With r²SCAN, we obtain for monoclinic Zn<sub>2</sub>P<sub>2</sub>S<sub>7</sub> [C2] an ε<sub>s</sub> of 8.
Calculations on tetragonal Tb<sub>4</sub>As<sub>3</sub>Se [I4/mmm] with r2SCAN+rVV10 yield an incompressibility of 88 GPa.
With r²SCAN, we obtain for orthorhombic Co<sub>5</sub>Ta [Cmmm] an average interband dielectric loss factor ε″ over the 800–2500 nm band of 41.
With r2SCANh, we obtain for rhombohedral Mo<sub>2</sub>O<sub>3</sub> [R-3c] a theoretical smallest direct gap of 0.20 eV and a ρ of 7.44 g/cm^3.
Calculations on CaInI3 [Cmcm] with a hybrid's calculation of manganese's light (HSE06 ΔSCF on r2SCAN+U's structure, scaled to measurement) yield a Mn²⁺ photoluminescence (PL) energy of 1.962 eV.
Calculations on monoclinic SnTi<sub>9</sub>O<sub>20</sub> [C2/m] with r2SCAN+SOC yield a valence-band spin splitting of 0.00 meV, a valence-band spin-splitting strength α<sub>v</sub> of 0.00 eV Å, a spin splitting Δ<sub>CB</sub> of 0.00 meV and a spin-splitting parameter α of the conduction band of 0.00 eV Å.
Calculations on C12H14Cl2 [P21/c] with r2SCAN+rVV10 shifted to the HSE06 gap yield a principal refractive index at 589 nm (22° from a) of 1.62, a refractive index at 32° from [001] at a wavelength of 589 nm of 2.03 and a refractive index along the b axis at 589 nm of 2.46.
Calculations on Ca3Y3N5 [P-1] with r2SCAN shifted to the HSE06 gap yield a theoretical offset of the absorption onset above the band gap of 0.04 eV, an absorption threshold for vertical transitions at α = 10 μm⁻¹ of 2.04 eV, a direct optical absorption coefficient α at λ = 589 nm of 11 per μm and a photovoltaic efficiency limit of a 0.5 μm film from direct optical transitions of 22.7 %.
Calculations on monoclinic Nb<sub>4</sub>TaHf [C2/m] with r²SCAN yield a Hf 5d contribution to N(E<sub>F</sub>) in states per eV per Hf atom of 1.40, a Ta 5d contribution to N(E<sub>F</sub>) in states per eV per Ta atom of 1.22 and a Nb 4d contribution to N(E<sub>F</sub>) in states per eV per Nb atom of 1.36.
Calculations on hexagonal Ga<sub>3</sub>Ba<sub>2</sub>Si [P-6m2] with r²SCAN yield a real part ε<sub>1</sub> of the complex permittivity for 633 nm light of 6.5 and an ε<sub>2</sub> at 633 nm of 8.3.
Calculations on CaZn6Ge2 [P4/mmm] with r²SCAN yield an Im ε<sub>inter</sub> at ħω = 3 eV of 23 and an Im ε<sub>inter</sub> at ħω = 5 eV of 4.1.
Calculations on trigonal Ca<sub>2</sub>BaP<sub>2</sub> [P-3m1] (for T = 600 K) with r2SCAN+rVV10 yield a lattice thermal conductivity of 2.1 W/m-K, a k<sub>L</sub> (no isotope scattering) of 2.1 W/m-K, a κ<sub>lat</sub> (grain size 100 nm) of 1.5 W/m-K, a lattice thermal diffusivity α<sub>L</sub> of 1.5 mm²/s, an isochoric heat capacity Cv of 1.33 MJ/(m³ K) and a heat-capacity-weighted phonon–phonon linewidth in per cent of frequency of 3.5.
With PBE0, we obtain for a Cl–Y defect pair (Cl<sub>O</sub>–Y<sub>Zr</sub>) in baddeleyite (ZrO<sub>2</sub>) (remark: the host may rearrange around Cl_O(+3); the host may rearrange around Y_Zr(+1)) a binding energy (Cl<sub>O</sub><sup>•••</sup> + Y<sub>Zr</sub><sup>•</sup> → (Cl<sub>O</sub>-Y<sub>Zr</sub>)<sup>••••</sup>, positive if bound) of 0.74 eV.
Calculations on tetragonal GaIr<sub>2</sub>Sc<sub>3</sub> [P4/mmm] with PET-OMAD-S (machine-learned potential) yield a lowest optical phonon frequency at Γ (imaginary shown as negative) of 85.41 cm^-1.
Calculations on a Ti substitutional on Ca in hexagonal Bi<sub>2</sub>Ca<sub>3</sub>Sb [P6<sub>3</sub>/mcm] (8.33% Ti-doped) with r²SCAN (remark: doubtful: the k-mesh, or the interpolation on it, may be too coarse) yield an a of 8.264 Å, a cell length c of 6.707 Å, an average distance from the dopant site to its 6 nearest neighbors of 2.983 Å and an atomic volume change ΔΩ/Ω<sub>0</sub> of -3.247 %.
Calculations on CrSbS [P213] with r²SCAN yield a √⟨u²⟩ per Cartesian component for Cr at 298 K of 0.074 Å, a √⟨u²⟩ per Cartesian component for Sb at 298 K of 0.076 Å and a √⟨u²⟩ per Cartesian component for S at 298 K of 0.079 Å.
Calculations on rhombohedral Sc<sub>4</sub>CuYS<sub>8</sub> [R3m] with r²SCAN yield a frequency ω of the strongest infrared-active mode of 229 cm^-1, an absolute infrared intensity of the most intense band of 1463 km/mol, a total intensity of the IR-active modes of 8511 km/mol and a highest polar LO phonon frequency of 398 cm^-1.
With r2SCAN+SOC, we obtain for monoclinic SnZnAg<sub>2</sub>TeS<sub>3</sub> [Cm] (remark: The undoped crystal's own electrons and holes change the coefficient by 10 μV/K or more up to 10¹⁹ per cm³ at 600 K and up to 10²⁰ at 900 K, and the second set's often at heavier doping and lower temperature too. Those values, of which some even have their sign reversed, hang on the gap, and on giving electrons and holes the same relaxation time. r2SCAN usually makes a gap too narrow. HSE06 gives these bands a gap of 0.89 eV) a Seebeck coefficient at zero doping and T = 300 K of -346 μV/K, a Seebeck coefficient at zero doping and T = 600 K of -162 μV/K and a Seebeck coefficient at zero doping and T = 900 K of -111 μV/K.
Calculations on ZnV<sub>2</sub>C MAX phase with r2SCAN+DMFT at 600 K with a fixed double counting, paramagnetic yield an E<sub>g</sub> (DMFT, paramagnetic) of 0.0 eV, a DMFT mass enhancement of 1.21, a γ per formula unit (DMFT) of 4.5 mJ/(mol K²), a maximum DMFT instantaneous local moment √⟨m_z²⟩ of 1.79 Bohr magnetons and a largest persistent on-site moment along one axis in the paramagnetic DMFT solution of 0.10 Bohr magnetons.
Calculations on monoclinic Hg<sub>3</sub>O<sub>2</sub>Cl<sub>2</sub> [P2<sub>1</sub>/c] with r²SCAN yield a r2SCAN gap without SOC of 0.57 eV.
Calculations on tetragonal AlGa<sub>2</sub>Ta<sub>5</sub> [I4/mcm] with r²SCAN yield an average interband dielectric loss factor ε″ over the 800–2500 nm band of 38.
Calculations on a native S interstitial in tetragonal ordered BeSe<sub>0.5</sub>S<sub>0.5</sub> [I-42d] with r2SCAN with HSE06 band edges yield a (2+/+) double donor level above the valence band of 0.40 eV, a (2+/+) double donor level below the conduction band of 3.29 eV, a (+/0) donor level above the valence band of 0.59 eV, a (+/0) donor level below the conduction band of 3.10 eV, a (0/2-) transition level above the valence band of 3.43 eV and a (0/2-) transition level below the conduction band of 0.26 eV.
Calculations on tetragonal InCoMn<sub>2</sub>C [P4/mmm] with r²SCAN yield an elastic shear modulus of 80.9 GPa, a Young's modulus of elasticity of 206 GPa, a Poisson's ratio ν of 0.27, a ρ of 7.70 g/cm^3, a K of 149 GPa and an A^U of 0.09.
Calculations on a Sb substitutional on Ge in LT-PtTiGe (in the growth regime where the defect forms most readily) with r2SCAN with HSE06 band edges (remark: further charges may be stable) yield a defect formation energy with E<sub>F</sub> halfway between the VBM and CBM of 0.09 eV.